| formula | space group | case | method | remark | result | expt. |
|---|---|---|---|---|---|---|
| Ag2Br13 | P-1 | - | r²SCAN+rVV10 | - | DOS at EF 0.32 per eV per atom | - |
| PdNiS2 | P-4m2 | - | r2SCAN meta-GGA | - | CIELAB lightness 74; a* coordinate in CIELAB color space -1; colour coordinate b* 2; C* (CIELAB color) 2 | - |
| potassium astatide (KAt) | F-43m | - | DFT (PBEsol) | - | total energy with respect to the NaCl-type structure 121.0 meV/atom | - |
| PdGeF6 | R-3 | - | r2SCAN meta-GGA | - | effective mass of electrons 20.00 mₑ | - |
| ZrSHBr | R3m | 2D sheet, 2-layer | DFT-LDA | - | calculated lowest direct bandgap 0.529 eV | - |
| PaKTe2 | R-3m | - | r²SCAN+rVV10 | - | EFG Vzz (K) -0.94 ×10²¹ V/m²; EFG asymmetry parameter η at the K site 0.10; K NQCC (absolute value) 1.38 MHz; K NQR frequency ν_NQR (highest line) 0.689 MHz; EFG Vzz (Te) -1.48 ×10²¹ V/m²; EFG asymmetry parameter η at the Te site 0.41 | - |
| Al2Ni4ZrSc | P-6m2 | (0001)-oriented surface, outermost layer Sc, subsurface Ni and, on the other side, outermost layer Ni, subsurface Al | r2SCAN meta-GGA | - | surface energy averaged over both terminations 1.66 J/m2; tensile surface stress averaged over both faces and all in-plane directions 0.6 N/m | - |
| GaIn2La5 | Pbam | - | r2SCAN meta-GGA | - | Ga NQCC (absolute value) 13.2 MHz; Ga NQR frequency ν_NQR (highest line) 6.74 MHz | - |
| C13H8CuN4O6 | P-1 | - | HSE06 hybrid DFT | - | largest unsigned sphere-projected magnetic moment among copper sites 0.75 Bohr magnetons | - |
| HgPdSc4 | P4/mmm | - | r2SCAN meta-GGA | - | min. optical phonon freq. at Γ (imag. as negative) 60.56 cm⁻¹ | - |
| AlFeCu2 | P4/mmm | - | r2SCAN meta-GGA | - | position of the reflectivity dip 550 nm; R_min at the reflectivity dip 60 % | - |
| TaCoCa2O6 | P21/m | - | r²SCAN+U | - | 46 component of the elastic stiffness tensor in Voigt notation 0.0 GPa | - |
| monolayer WSSe (Se side down) on Cu(100) | - | - | r²SCAN+rVV10 | - | unrelaxed interfacial cleavage energy 0.836 J/m2; interface distance d 2.481 Å; work function Φ of the contact 4.664 eV; change in vacuum level upon adsorption of the 2D material 0.196 eV | - |
| ordered Sr0.25Ca0.75Zn2 | Cm | neutral point defect Va_Zn (site 2 of 4), 36-site supercell | BEEF-vdW | - | average DOS within approximately ±0.4 eV of the Fermi level 0.566 states/eV per atom | - |
| V2C (010) deposited on BP (110) | - | - | r²SCAN+rVV10 | this method failed a lab check: work of separation | W_sep 3.52 J/m2 | - |
| VMg2O3 | Immm | - | r²SCAN+U and HSE06 | - | largest ωLO among the polar modes 702 cm⁻¹ | - |
| Cu2KSe2 | I4/mmm | - | r2SCAN meta-GGA | - | DOS at EF 0.52 per eV per atom | - |
| BeLi2Cl4 | Pnma | - | DD-r²SCANH | - | Eg^dir − Eg (DD-r2SCANH) 0.00 eV | - |
| LiNbO3-type lithium tantalate | - | point defect N_i | DD-RSH-CAM | - | E_ZPL (electron capture, initial charge +3) 3.69 eV; average phonon energy ⟨ħω⟩ for electron trapping at a defect of charge +3 113 meV; classical electron capture barrier for charge state +3 0.50 eV; peak emission energy Eem for electron capture at charge +3 (if radiative) 1.89 eV | - |
| AgMnI3O9 | P-1 | - | r²SCAN+rVV10 | - | net magnetic moment μ 0.00 μB per atom | - |
| Nd4S3Br6 | C2/c | for T = 300 K | r²SCAN+rVV10 | - | a-axis κph within one 100 nm crystallite 0.48 W/(m·K); lattice contribution to the thermal conductivity along b within one grain of size 100 nm 0.50 W/(m·K); κL along c in a single 100 nm grain 0.79 W/(m·K) | - |
| BeHg3Se2Te2 | Pmm2 | - | r2SCAN meta-GGA | - | length of lattice vector a 4.263 Å; length of lattice vector b 4.316 Å; cell parameter along the c axis 12.58 Å; mass density 7.345 g/cm^3; average distance from each atom to its closest neighbor 2.613 Å | - |
| Cr3SCl7 | P3m1 | - | r²SCAN+U+rVV10 | - | formation energy per atom -1.34 eV atom⁻¹ | - |
| Zn6HfY5 | Immm | - | r2SCAN meta-GGA | - | average QTAIM atomic volume of Y 17.4 Å³; average QTAIM atomic volume of Hf 18.8 Å³; average QTAIM atomic volume of Zn 25.6 Å³ | - |
| Sc2RuAl | P4/mmm | - | r2SCAN meta-GGA | - | Sc 3d orbital occupancy per atom 1.8; mean energy of the filled scandium 3d states measured from the Fermi level -1.79 eV; Ru 4d orbital occupancy per atom 7.5; mean energy of the filled ruthenium 4d states measured from the Fermi level -1.88 eV; Al 3p orbital occupancy per atom 2.5; mean energy of the filled aluminum 3p states measured from the Fermi level -2.21 eV | - |
| B1 calcium sulfide | - | - | r2SCAN meta-GGA | - | formation energy per atom -2.46 eV atom⁻¹ | formation enthalpy = -480 kJ/mol (298 K) |
| TiHf2Sc3N6 | C2/m | - | r2SCAN meta-GGA | metallic, and in good metals electrons carry most of the heat | K/μ 1.32; longitudinal sound velocity 7.95 km s⁻¹; transverse sound velocity 4.88 km s⁻¹; average sound velocity 5.39 km s⁻¹; θ_Debye 719 K; minimum lattice thermal conductivity κ_min 2.0 W/(m·K) | - |
| VSn2TlBr8 | P-1 | - | r²SCAN+U+rVV10 | - | width of the fully spin-polarized energy window below the VBM 0.08 eV; energy of the other spin channel's band edge above the conduction band minimum 1.29 eV | - |
| BiEuFr | P4/nmm | - | r²SCAN+rVV10 | - | calculated Eg^dir 0.19 eV; calculated electronic band gap Eg with SOC included 0.00 eV | - |
| silicon ditelluride (SiTe2) | Ibam | (001)-plane biaxial strain: -1.5% | DFT-LDA | - | min. optical phonon freq. at Γ (imag. as negative) 52.57 cm⁻¹ | - |
| CrCo2O5 | C2/c | - | r²SCAN+U | - | EFG Vzz (Co) -1.76 ×10²¹ V/m²; EFG asymmetry parameter η at the Co site 0.50; Co NQCC (absolute value) 17.9 MHz; Co NQR frequency ν_NQR (highest line) 3.74 MHz; EFG Vzz (Cr) 8.54 ×10²¹ V/m²; EFG asymmetry parameter η at the Cr site 0.46 | - |
| Ti3Ca2O8 | C2/m | holes | r²SCAN+SOC | - | thermopower S with 1e+18 carriers/cm³ at 600 K 799 μV K⁻¹; thermopower S with 1e+19 carriers/cm³ at 600 K 600 μV K⁻¹; thermopower S with 1e+20 carriers/cm³ at 600 K 402 μV K⁻¹; thermopower S with 1e+21 carriers/cm³ at 600 K 206 μV K⁻¹ | - |